At the r²SCAN level, AgCr4FeSe8 (F-43m, #216) shows an E_VBM − E_VBM(opposite spin) of 0.45 eV and an opposite-spin conduction band edge above the CBM of 0.96 eV.
According to r²SCAN, the (011) surface of Gd3NbO7 (Cmcm) (ending in O over 2 O) has a direction-averaged surface stress (tensile positive) of 2.0 N/m.
At the r2SCAN+U level, AgF4LiNi (Imma, #74) shows a nickel electric field gradient (V_zz) of -1.93 ×10²¹ V/m², an EFG asymmetry parameter η at the Ni site of 0.25, an unsigned quadrupole coupling constant (QCC) of Ni of 7.54 MHz and a Ni NQR frequency ν_NQR (highest line) of 3.81 MHz.
According to r2SCAN+rVV10 shifted to the HSE06 gap, CaSc2Po4 (P2/m) has a n (λ = 589 nm, E at 41° to c) of 3.65, a refractive index at 589 nm for light polarized at 24° to a of 4.08 and a refractive index n_b at 589 nm of 4.20.
According to r2SCAN+rVV10, P63/mmc MnSb(10-10) on P63/mmc SrIn2P2(10-10) (remark: this method failed a lab check: work of separation) has a W_sep of 0.554 J m⁻².
According to r2SCAN+rVV10, La2OI3 (C2/m) has an E_f of -2.32 eV/atom.
According to r²SCAN, Ni2AlSi (P4/mmm) has an Im ε_inter at ħω = 3 eV of 11 and an Im ε_inter at ħω = 5 eV of 7.2.
At the HSE level, KUO(PO4) (C2/c) shows a theoretical E_g of 3.55 eV.
At the r²SCAN level, strontium magnesium pyrophosphate (P21/c, #14) (temperature: 600 K) shows a κ_L ∥ a (within one 100 nm grain) of 1.4 W/(m·K), a κ_L ∥ b (within one 100 nm grain) of 1.5 W/(m·K) and a lattice thermal conductivity along the c axis within a single 100 nm grain of 1.3 W/(m·K).
According to r2SCAN+rVV10 shifted to the HSE06 gap, BiInS3 (Ama2, #40) has a static index of refraction (electronic only) of 2.94, a high-frequency dielectric constant of 8.65, a refractive index at 589 nm of 3.32, an optical birefringence (λ → ∞) of 0.102, a birefringence (λ = 589 nm) of 0.170 and a direct-transition absorption onset at α = 1 × 10⁴ cm⁻¹ of 2.41 eV.
According to r²SCAN, InRh2Y2(010) (Immm, #71) (5.8 Å thick film) has an average nearest-neighbor distance of 2.630 Å, a z_max − z_min of the slab's atomic positions of 4.580 Å and a shortest interatomic distance of 2.481 Å.
According to r²SCAN, AuK3Se2 (R-3c, #167) has a ρ of 3.747 g/cm³, an average nearest-neighbor distance of 2.873 Å, a cell length a of 8.922 Å, a c-axis length of 18.21 Å and a ⟨d_NN⟩ (K site, 6-fold coordination) of 3.395 Å. As measured, AuK3Se2 (R-3c) has a = 8.903, c = 18.09 Å (diffraction).
According to r²SCAN, HfNb2Ge (Cmcm) has a theoretical energy gap including spin-orbit interaction of 0.00 eV.
At the r²SCAN level, the (221) surface of Ti3InC4 (Pm-3m) shows a surface energy per unit area of 0.98 J m⁻².
At the r2SCAN+rVV10 shifted to the HSE06 gap level, CsNaNbBr6 (P-31c) shows a theoretical absorption onset energy minus bandgap of 0.15 eV, a direct-transition absorption onset at α = 10 × 10⁴ cm⁻¹ of 3.63 eV, an α at 589 nm (direct transitions only) of 0.00 per μm and a limiting efficiency of a 0.5-micrometre-thick solar cell based on the direct absorption spectrum of 8.9 %.
At the r²SCAN level, Ag2Ca5Pt (Pbam, #55) shows an electronic density of states N(E_F) with SO coupling of 0.54 per eV per atom.
At the PET-OMAD-S (machine-learned potential) level, In2Ga2P2SbAs (P2) shows an average volume per atom of 25.4 Å^3/atom.
At the GGA-PBEsol level, ordered Ga0.75Al0.25P0.25As0.75 (Pmm2, #25) (-1.5% (001) biaxial strain) (remark: doubtful) shows a low-frequency dielectric constant of 13.7.
At the r2SCAN with HSE06 band edges level, a substitutional Ba impurity at the K site in KP3Si2 (C2/c, #15) (Wyckoff position 8f (0.17, 0.44, 0.43)) (remark: further charges may be stable) shows a (+/0) thermodynamic transition level above the valence band edge of 1.64 eV and a (+/0) thermodynamic transition level below the conduction band edge of 0.04 eV.
According to r²SCAN, a neutral P-site vacancy (site 1 of 3) in Al4As4B3P3 (R3m, #160) (56-atom supercell) has a mean outward relaxation of the nearest neighbours around the defect of -0.272 Å and a maximum change in position of a host atom of 0.417 Å.
At the r²SCAN level, CaNi5O10(001) (C2/m, #12) shows a surface energy per unit area of 0.58 J m⁻².
According to r²SCAN, TaRh2Pt6 (P42/mnm) has a L* (CIELAB colour) of 82, a CIELAB a* (+ red, − green) of 3, a yellowness (b*) of -1 and a C*_ab of 4.
At the r²SCAN level, Ni2Rh5Ti (I4/mmm, #139) (in the MnRh5Ni2 lattice) shows an average nearest-neighbor distance of 2.583 Å and a ⟨d_NN⟩ (Ti site, 12-fold coordination) of 2.679 Å.
According to r²SCAN, Co3Ga4Ru (Pmmm, #47) has a mean Co Bader volume of 12.1 Å^3, a mean Ru Bader volume of 16.1 Å^3 and a mean Ga Bader volume of 11.3 Å^3.
At the r²SCAN level, Sn2Ti (Fddd, #70) shows a spectral reflectance R(λ) at 450 nm of 48 %, a spectral reflectance R(λ) at 550 nm of 52 %, a spectral reflectance R(λ) at 633 nm of 53 % and a spectral reflectance R(λ) at 650 nm of 54 %.
According to r²SCAN, Al3Fe7H2 (Cmmm, #65) has a density of states at the Fermi level of 0.46 per eV per atom.
At the r²SCAN level, AlCo2Nb (P4/mmm, #123) shows an average volume per atom of 12.6 Å^3/atom.
At the r2SCAN+U level, Co3Mg2O8 (P63mc, #186) shows an average volume per atom of 9.8 Å^3/atom.
At the r²SCAN level, non-crystalline Fe–Zr–P (62 at.% Fe, 20 at.% Zr and 18 at.% P) (remark: a learned potential made the glass) shows a mass density of 6.91 g/cm³.
At the r2SCAN+U level, Ni3TiO5 (P-1) shows a largest site-resolved magnetic moment of 1.68 Bohr magnetons, a spontaneous magnetization of 0.00 T and a lowest energy among non-FM spin configurations, referenced to FM of -48.1 meV per magnetic atom.
According to HSE, CuNi2O8P2 (P21/c, #14) has a theoretical min. direct gap of 3.95 eV.
According to SevenNet-0 (machine-learned potential), Ba2O4Y (I4/mmm, #139) has a frequency of the lowest Γ-point optical mode (negative values denote imaginary frequencies) of 47.34 1/cm.